r2SCAN+rVV10 run on Na₂U₃Se₈ (C2/m) finished: total m_s (with SOC) = 1.86 μB per formula unit
r²SCAN run on Sr₂LaTaO₆ (C2/m) finished: elastic stiffness constant C46 = -12.2 GPa
r2SCAN+rVV10 run on C₈H₈CdN₄S₂ (C2/c) finished: DOS effective mass m*_DOS (holes) = 4.3 m_e, effective density of states for holes at room temperature = 2.3e+20 cm⁻³, E(VB) − E(VB−1) = 0.10 eV
r²SCAN run on CrRh₂Al₈ (Immm) (remark: metallic, and in good metals electrons carry most of the heat) finished: bulk modulus divided by modulus of rigidity = 1.59, longitudinal sound velocity v_L = 6.99 km s⁻¹, shear wave velocity = 4.09 km s⁻¹, Debye sound velocity v_D = 4.54 km s⁻¹, Debye temperature θ_D = 552 K, minimum phonon thermal conductivity = 1.4 W m-1 K-1
r2SCAN+SOC run on phosphoryl nitride (Cc), free carriers (electrons) finished: thermopower at 900 K for a doping level of 1e+18 cm⁻³ = -665 uV/K, thermopower at 900 K for a doping level of 1e+19 cm⁻³ = -467 uV/K, thermopower at 900 K for a doping level of 1e+20 cm⁻³ = -275 uV/K, thermopower at 900 K for a doping level of 1e+21 cm⁻³ = -123 uV/K
GGA-PBEsol run on Mo₂Al (I4/mmm) finished: N(E) within ~0.2 eV of E_F = 0.809 states/eV per atom, ⟨v_F⟩ = 3.359 10⁵ m/s, Voigt–Reuss–Hill shear modulus = 92.06 GPa, E_VRH = 239.9 GPa, elastic stiffness constant C11 = 332.8 GPa, elastic stiffness constant C12 = 145.0 GPa
HISS+SOC run on Sr₂AuSb (110) surface (Fm-3m), thickness t = 13.7 Å finished: VBM depth below vacuum = 3.4 eV
r2SCAN+rVV10 run on CsK₂HgBr₅ (Immm) finished: closest Hg–Br contact distance = 2.69 angstrom, closest K–Br contact distance = 3.18 angstrom, closest Cs–Br contact distance = 3.91 angstrom
r2SCAN+U run on wurtzite manganous oxide (10-10) surface (P6₃mc) finished: VBM depth below vacuum = 4.1 eV
r2SCAN+rVV10 run on Cs₂PdI₃Br (Amm2) finished: 4p orbital population per Br atom (occupied states) = 5.6, occupied Br 4p band center relative to the valence band maximum = -2.03 eV
r²SCAN run on ZrNbMo₂Ge₂ (Pmn2₁) finished: N(E) within ~0.4 eV of E_F = 0.582 states/eV per atom
r2SCAN+rVV10 run on Sr₄SbAs (P4/mmm) finished: V_zz(Sr) = -0.52 ×10²¹ V/m², quadrupole asymmetry parameter for strontium = 0.34, Sr NQCC (absolute value) = 3.83 MHz, Sr NQR frequency ν_NQR (highest line) = 0.632 MHz, V_zz(Sb) = 0.21 ×10²¹ V/m², quadrupole asymmetry parameter for antimony = 0.00
r²SCAN run on LaPdPtSb2 (P4/nmm) finished: lanthanum 5d density of states at the Fermi energy per eV per lanthanum atom = 0.34, lanthanum 4f density of states at the Fermi energy per eV per lanthanum atom = 0.082, palladium 4d density of states at the Fermi energy per eV per palladium atom = 0.19, platinum 5d density of states at the Fermi energy per eV per platinum atom = 0.15, antimony 5s density of states at the Fermi energy per eV per antimony atom = 0.023, antimony 5p density of states at the Fermi energy per eV per antimony atom = 0.23
LDA run on Sn₄SiGe₅ (Cm), neutral Si-on-Ge antisite defect (site 5 of 5), 30-atom supercell finished: N(E) within ~0.4 eV of E_F = 0.070 states/eV per atom
r²SCAN run on CsPaTeO₆ (Imma) finished: 5s orbital population per Te atom (occupied states) = 0.7, occupied Te 5s band center relative to the valence band maximum = -9.62 eV, 5p orbital population per Te atom (occupied states) = 1.2, occupied Te 5p band center relative to the valence band maximum = -5.42 eV, 2p orbital population per O atom (occupied states) = 4.8, occupied O 2p band center relative to the valence band maximum = -2.20 eV
r²SCAN run on Y₃ScO (Pm-3m) finished: free-carrier plasma frequency = 2.42 eV, square root of the mean-square Fermi velocity = 2.46 ×10⁵ m/s, resistivity–mean free path product (ρλ) = 21.7 ×10⁻¹⁶ Ω m²
r²SCAN run on HfO2 (Pca21), N on O's site next to Si on Hf's site (remark: some electrons of N_O–Si_Hf(-2) may be the host's own; some electrons of N_O–Si_Hf(-3) may be the host's own) finished: (2−/3−) triple acceptor level above the valence band = 4.67 eV
r²SCAN run on LiCu₃TiS₄ (P-43m) finished: mean Li Bader volume = 3.9 Å^3, mean Cu Bader volume = 14.2 Å^3, mean Ti Bader volume = 9.2 Å^3, mean S Bader volume = 27.1 Å^3
r²SCAN run on bismuth platinate pyrochlore (100) surface, top layer a half layer of Bi₂Pt₂, then O finished: outward displacement of the outermost Bi atoms relative to the slab centre = -0.26 angstrom, outward displacement of the outermost Pt atoms relative to the slab centre = -0.79 angstrom
r2SCAN+U run on AlCrSbO₆ (P4₂nm), absolute temperature 300 K finished: phonon frequency at 50% of cumulative κ_lat (grain size 100 nm) = 130 cm⁻¹, phonon frequency at 90% of cumulative κ_lat (grain size 100 nm) = 340 cm⁻¹
HSE06 run on sapphire (aluminum(III) oxide), complex formed by an Al monovacancy and a La-for-Al substitution (remark: La_Al–v_Al(-3) may not be converged; La_Al–v_Al can rearrange into a lower defect) finished: (−/3−) transition level above the valence band = 2.39 eV, (−/3−) transition level below the conduction band = 5.72 eV
r²SCAN run on laurionite-type lead bromide hydroxide finished: compression modulus = 30 GPa
r²SCAN run on Ni₂TaGa (P6₃/mmc) finished: 4p orbital population per Ga atom (occupied states) = 2.7, barycentre of the filled part of the Ga 4p band referenced to the Fermi energy = -3.78 eV
rVV10 run on α-PbO (P4/nmm) finished: mean atomic volume = 21 Å³/atom [expt.: volume 19.83 Å³/atom (295 K, diffraction)]